Computed values

| Compound | Space group | Case | Functional | Remark | Result | observed |
|---|---|---|---|---|---|---|
| LaPtZn2Si | Imm2 | - | r2SCAN | - | absorption cross section per unit volume of a small sphere in water from 400 to 700 nm 22 μm²/μm³; absorption cross section per unit volume of a small sphere in water from 700 to 1350 nm 5.6 μm²/μm³ | - |
| CuAu-type NbIr | - | - | rVV10 | - | E_form -0.53 eV atom⁻¹ | - |
| KMnBrCl2 | P4/mmm, #123 | - | HSE06 | - | calculated minimum direct band gap 5.24 eV | - |
| Y2Re3Si5 | P4/mnc, #128 | - | r2SCAN | - | C11 332 GPa; C12 125 GPa; C13 107 GPa; C33 245 GPa; C44 87.9 GPa; C66 119 GPa | - |
| Sr3Cr2O5 | Immm | - | r2SCAN | - | maximum local magnetic moment 2.71 μB; magnetic polarization J 0.00 T; energy of the lowest non-ferromagnetic order relative to the ferromagnetic state -295 meV per magnetic atom | - |
| K3RuO5 | P3121, #152 | - | r2SCAN | - | VBM offset between the two spin channels 0.04 eV; opposite-spin CBM relative to the overall CBM 0.00 eV | - |
| K2TlPaF8 | I-4m2, #119 | - | r2SCAN | - | principal EFG component Vzz at the Tl site -3.85 ×10²¹ V/m²; asymmetry parameter of the electric field gradient at Tl 0.00; principal EFG component Vzz at the Pa site 0.78 ×10²¹ V/m²; asymmetry parameter of the electric field gradient at Pa 0.00; principal EFG component Vzz at the F site 4.88 ×10²¹ V/m²; asymmetry parameter of the electric field gradient at F 0.17 | - |
| La3RhGa | C2/m, #12 | - | r2SCAN | - | real part of the dielectric constant at a wavelength of 633 nm -2.4; imaginary part of the dielectric constant at a wavelength of 633 nm 21 | - |
| WMo2Se6 | P-6m2, #187 | - | r2SCAN shifted to the HSE06 gap with spin–orbit coupling | - | refractive index extrapolated to infinite wavelength 3.48; high-frequency dielectric constant 12.1; refractive index at 589 nm 4.23; birefringence in the long-wavelength limit 0.763; birefringence Δn at 589 nm 1.406; direct optical absorption onset E_onset at 1 μm⁻¹ 1.70 eV | - |
| KSb2O4(PO4) | C2/c | - | r2SCAN | - | principal EFG component Vzz at the K site 2.52 ×10²¹ V/m²; asymmetry parameter of the electric field gradient at K 0.70; unsigned quadrupole coupling constant (QCC) of K 3.67 MHz; highest zero-field quadrupole resonance frequency of the K nuclei 1.98 MHz; principal EFG component Vzz at the P site 1.12 ×10²¹ V/m²; asymmetry parameter of the electric field gradient at P 0.95 | - |
| rock-salt barium oxide | Fm-3m, #225 | electron self-trapping | r2SCAN | no self-trapped carrier was found | polaron binding energy 0.00 eV | - |
| Zn5Se4S | R3m, #160 | antisite S on the Zn sublattice (S_Zn), 3a site at (0, 0, 0.6) | DD-RSH-CAM | - | transition level ε(1−/2−) measured from the VBM 2.14 eV; transition level ε(1−/2−) measured down from the CBM 0.94 eV | - |
| SiSbTe3 | R-3, #148 | - | rev-vdW-DF2 | - | E_form -0.10 eV atom⁻¹ | - |
| L12 TaRh3 | - | +6.75% [110]/[001] shear strain | HSE06 | - | min. optical phonon freq. at Γ (imag. as negative) 96.51 cm⁻¹ | - |
| Zn2SiF8 | C2/m, #12 | - | HSE06 | - | calculated minimum direct band gap 7.85 eV; calculated Eg^SOC 7.23 eV | - |
| STAS (Sr3Al3TaSi2O14) | - | - | r2SCAN | signs depend on the cell's orientation | linear electrooptic coefficient r11 (ionic term) 0.36 pm/V; linear electrooptic coefficient r41 (ionic term) -0.04 pm/V | - |
| ZnGa3ON3 | P1 | - | r2SCAN | - | effective mass of electrons 0.18 m_e | - |
| Ag2MgGeO4 | I-4 | holes | r2SCAN with spin–orbit coupling | The undoped crystal's own electrons and holes change the coefficient by 10 μV/K or more up to 10¹⁸ per cm³ at 600 K and up to 10²⁰ at 900 K, and the second set's often at heavier doping and lower temperature too. Those values, of which some even have their sign reversed, hang on the gap, and on giving electrons and holes the same relaxation time. r2SCAN usually makes a gap too narrow. HSE06 gives these bands a gap of 1.93 eV | 300 K Seebeck coefficient when doped to 1e+18 carriers per cubic centimeter 766 μV/K; 300 K Seebeck coefficient when doped to 1e+19 carriers per cubic centimeter 567 μV/K; 300 K Seebeck coefficient when doped to 1e+20 carriers per cubic centimeter 369 μV/K; 300 K Seebeck coefficient when doped to 1e+21 carriers per cubic centimeter 176 μV/K | - |
| Cu4TiTeS3 | Cm, #8 | - | HSE06 | - | theoretical density 5.039 g/cm^3; ⟨dNN⟩ 2.336 Å; unit-cell parameter a 8.007 Å; b-axis lattice constant 7.827 Å; unit-cell edge length c 6.744 Å; conventional unit-cell parameter β 124.9 deg | - |
| CsCuHfTe2S | Cmcm, #63 | - | r2SCAN+rVV10 | - | principal EFG component Vzz at the Te site 6.80 ×10²¹ V/m²; asymmetry parameter of the electric field gradient at Te 0.99; principal EFG component Vzz at the S site -3.65 ×10²¹ V/m²; asymmetry parameter of the electric field gradient at S 0.57; unsigned quadrupole coupling constant (QCC) of S 6.13 MHz; highest zero-field quadrupole resonance frequency of the S nuclei 3.23 MHz | - |
| MgZn3O4 | I4/mmm | (100) surface, 8.5 Å film | HSE06 | - | calculated energy band gap 2.73 eV | Mg0.25Zn0.75O (alloy, wurtzite, P63mc): band gap = 3.8 eV (film, 300 K, optical absorption) |
| Pnma HfSi (110)/F-43m HoNiSb (110) interface | - | - | r2SCAN+rVV10 | - | shortest interfacial contact distance 2.19 Å; interface dipole 0.32 eV | - |
| Ti5ON4 | R-3m, #166 | spin-orbit: if heavy | anisotropic Eliashberg theory in r2SCAN | - | anisotropic Eliashberg Tc (r2SCAN, with any spin-orbit correction) 24.3 K | - |
| LaB3O6 (lanthanum metaborate) | C2/c, #15 | - | r2SCAN shifted to the HSE06 gap | - | n(589 nm) at 10° from c 1.67; refractive index n at 48° from [100] (λ = 589 nm) 1.74; refractive index along the b axis at 589 nm 1.75 | refractive index = 1.769 (monoclinic, single crystal, at 589 nm, middle principal value) |
| AlGaP (Al content 18.75%)/AlGaP (Al content 37.5%) heterojunction, pseudomorphic on GaP(001) | - | - | HSE06 with spin–orbit coupling | - | conduction band step from Al0.1875Ga0.8125P to Al0.375Ga0.625P -0.122 eV; valence band step from Al0.375Ga0.625P to Al0.1875Ga0.8125P 0.105 eV; calculated energy gap of Al0.1875Ga0.8125P 2.233 eV; calculated energy gap of Al0.375Ga0.625P 2.215 eV | - |
| double perovskite Ba2ScTaO6 | Fm-3m | electrons | r2SCAN with spin–orbit coupling | - | (S²σ/τ)_max at T = 300 K subject to abs(S) ≥ 100 μV/K 14 ×10¹⁰ W/(m K² s) | - |
| BaAg2Sn2 | I4/mmm, #139 | neutral Sn monovacancy (V_Sn), μ_Sn at the Sn-rich limit | r2SCAN | - | formation energy before geometry optimization 1.74 eV; change in net magnetic moment 0.0 μB | - |
| CeTiF7 | P21 | - | r2SCAN+U | - | net spin moment 0.11 Bohr magnetons per atom | - |
| orthorhombic chromium monoboride | - | - | AM05 | - | cell volume per atom 8.1 Å³ per atom | volume = 8.55 Å³/atom (diffraction) |
| β-InSe | P63/mmc | holes | HSE06 with spin–orbit coupling | - | 300 K Seebeck coefficient when doped to 1e+18 carriers per cubic centimeter 426 μV/K; 300 K Seebeck coefficient when doped to 1e+19 carriers per cubic centimeter 234 μV/K; 300 K Seebeck coefficient when doped to 1e+20 carriers per cubic centimeter 81 μV/K | - |
| Zr2TiN2 | C2/m, #12 | (0 0 1)-oriented surface, 11.3 Å thick film | HSE06 | - | electronic density of states near the Fermi level (within about 0.2 eV) 0.407 states/eV per atom | - |
| VS2Cl2 | C2/m | - | r2SCAN+rVV10 | - | E_form -1.09 eV atom⁻¹ | - |